formula; symmetry; functional; Reuss bulk modulus at 300 K by r2SCAN [GPa]; experiment
wurtzite ZnO; P63mc; r²SCAN, Reuss's bound at 300 K; 145.7; bulk modulus 144 GPa (wurtzite (B4), ultrasonic pulse technique)
CaScPd2; Fm-3m, no. 225; r²SCAN, Reuss's bound at 300 K; 82.1; -